With optB88-vdW, we obtain for ordered Sn0.25Si0.75 (space group P-4m2) (+0.75% equibiaxial strain in (001)) a theoretical band-gap energy of 0.39 eV.
Calculations on Ba2CaTeO6 (space group Fm-3m) with PBE yield a theoretical band-gap energy of 3.09 eV.
Calculations on ordered In0.5Al0.5P (space group P-4m2) with PBE yield a theoretical band-gap energy of 1.63 eV. As measured, In0.5Al0.5P (alloy, F-43m) has a smallest direct gap of 2.69 eV (film, 5 K).
Calculations on UTeO6 (space group Cmcm) with HSE06+D3 yield a theoretical band-gap energy of 3.40 eV.
With r²SCAN+U, we obtain for FeTiBr4 (space group P2/m) a theoretical band-gap energy of 1.52 eV.
Calculations on tetragonal magnesium fluoride with HSE06@PBE yield a theoretical band-gap energy of 9.29 eV. As measured, it has a band gap of 12.0 eV.
With r²SCAN+D3(BJ), we obtain for zirconium ditelluride (space group Cmce) a theoretical band-gap energy of 0.00 eV.
With GW (G0W0@PBEsol), we obtain for zincblende boron phosphide a theoretical band-gap energy of 1.90 eV. Experiment gives it a band gap of 2.0 eV (zinc blende).
Calculations on WMoSe4 (space group P-6m2) (+1% biaxial strain in the (0001) plane) with HSE06@PBE yield a theoretical band-gap energy of 1.29 eV. In the lab, Mo0.5W0.5Se2 (monolayer, P63/mmc) shows an optical gap of 1.65 eV (monolayer, 12 K, photoluminescence).
With DD-r²SCANH, we obtain for TiP2S6 (space group R3) a theoretical band-gap energy of 2.26 eV.
With HSE06, we obtain for SrSiS3 (space group Cmce) a theoretical band-gap energy of 4.17 eV.
With an optimally tuned hybrid with spin-orbit coupling, we obtain for SrTiCl6 (space group P1) a theoretical band-gap energy of 4.87 eV.